First-principles data

| Formula | Symmetry | Case | Functional | Remark | Result | expt. |
|---|---|---|---|---|---|---|
| Y$_4$SrSi$_3$O$_{13}$(1-10) surface | P1, #1 | - | r²SCAN | - | surface energy 1.27 J/m² | - |
| Rb4Li3CuSe2S2 | P-4m2 | (001) surface | HSE06, as a correction to r2SCAN+rVV10 | - | surface ionisation energy by HSE06 2.28 eV; surface electron affinity by HSE06 at the most stable face -0.54 eV | - |
| InAuSc | P-62m, #189 | - | r²SCAN | - | formation energy -0.74 eV per atom | - |
| Bi$_{12}$Pt$_4$La | Im-3, #204 | - | r2SCAN+rVV10 | - | electrons per atom (filled shells, La 5d) 2.0; band centre from the Fermi level (filled shells, La 5d) -2.35 eV; electrons per atom (filled shells, La 4f) 0.2; band centre from the Fermi level (filled shells, La 4f) -1.22 eV; electrons per atom (filled shells, Pt 5d) 9.0; band centre from the Fermi level (filled shells, Pt 5d) -3.70 eV | - |
| AuCaSb | P6$_3$mc, #186 | - | r2SCAN-L | - | volume 25.2 Å³ per atom | AuCaSb (P63/mmc): volume = 23.85 Å³/atom (diffraction) |
| Ti$_2$CO | R3m, #160 | - | MACE-MPA-0 (machine-learned potential) | - | bulk modulus 186 GPa | - |
| Ni$_2$FeTa | I4/mmm, #139 | - | EAM (force field) | - | bulk modulus 211 GPa | - |
| C10H16Cl6 | C2/c | - | r2SCAN+rVV10 | - | mean electron effective mass 2.70 electron masses | - |
| Ga$_3$IrY$_2$ | Cm, #8 | - | G0W0 from r2SCAN | - | lifetime of electrons at 2 eV by G0W0 6.4 fs; inelastic mean free path of electrons at 2 eV by G0W0 1.8 nm; inelastic mean free path of electrons at 5 eV by G0W0 0.6 nm; lifetime of holes at 2 eV by G0W0 5.1 fs; inelastic mean free path of holes at 2 eV by G0W0 1.1 nm | - |
| Y$_4$SiTe$_2$Se | P2/m, #10 | - | r2SCAN+rVV10 | - | elastic constant (C44) 60.3 GPa; elastic constant (C55) 58.5 GPa; elastic constant (C66) 46.4 GPa; elastic constant (C15) -20.7 GPa; elastic constant (C25) 21.3 GPa; elastic constant (C35) 0.3 GPa | - |
| face-centered cubic Pt | - | (110) plane strained biaxially by +1% | GGA-PBEsol | - | resistivity at 300 K 8.2 μΩ cm | unstrained Pt (Fm-3m): resistivity = 10.5 μΩ cm (polycrystal, 293 K, handbook value) |
| θ-Al$_2$O$_3$ | - | gallium replacing aluminum neighboring magnesium replacing aluminum (GaAl–MgAl) | r²SCAN | - | lowest energy found relative to the nearest pair (charge -1, 4.31 Å apart) -0.01 eV | - |
| Ni$_3$Pt$_{12}$Co | P4/mmm, #123 | lattice parameters set to CoPt$_{12}$Pd$_3$ values | SOGGA | - | calculated band gap 0.00 eV | - |
| Fm-3m YB12(111) on Fm-3m Na2Te(111) | - | - | r2SCAN+rVV10 | - | shortest distance across 2.69 Å | - |
| LaInGe2 | P4/mmm | - | r²SCAN | metallic, and in good metals electrons carry most of the heat | bulk over shear modulus 1.83; longitudinal sound speed 4.06 km/s; transverse sound speed 2.28 km/s; mean sound speed 2.54 km/s; Debye temperature 264 K; minimum lattice thermal conductivity 0.58 W/(m K) | - |
| amorphous La60Zr40 oxide | - | - | r2SCAN+rVV10 | a learned potential made the glass | density 6.001 g/cm³; Young's modulus 105 GPa; mean coordination of the cations 6.60; mean bond length 2.346 Å; formation energy -3.72 eV/atom | - |
| Pd$_{15}$Mn$_5$B | P4/mmm, #123 | - | r²SCAN | - | magnetisation 0.90 T; spin polarisation at Fermi level -26 % | - |
| Sn$_3$Br$_2$I$_4$ | P-3m1, #164 | - | r2SCAN0 | - | calculated smallest direct gap 3.121 eV | - |
| In5AlP6 | P3m1 | - | optB88-vdW | - | mean electron effective mass 0.08 electron masses | - |
| SnZnCu$_2$SeTe$_3$ | Cm, #8 | (001) plane strained biaxially by +1% | HSEsol | - | volume 26.7 Å³ per atom | - |
| C$_{12}$H$_{12}$Ag$_2$CoN$_8$ | P-42$_1$c, #114 | - | r2SCAN+rVV10 | - | mean Bader basin volume (Ag) 24.9 Å³; mean Bader basin volume (Co) 12.3 Å³; mean Bader basin volume (C) 10.6 Å³; mean Bader basin volume (N) 13.7 Å³; mean Bader basin volume (H) 6.5 Å³ | - |
| InIr$_2$RhMg$_2$Y$_3$(011) surface | Amm2, #38 | terminated by Ir over Y | r²SCAN | - | work function 3.63 eV | - |
| CuAgSbO$_4$ | Imma, #74 | - | r2SCAN+U | - | other spins edge below the valence band top 0.02 eV; other spins edge above the conduction band bottom 0.08 eV | - |
| MgO | P3m1, #156 | applied [1-100]–[11-20] shear of +1.2% | GGA-PBEsol | - | calculated band gap 3.43 eV | unstrained MgO (Fm-3m): band gap = 7.8 eV |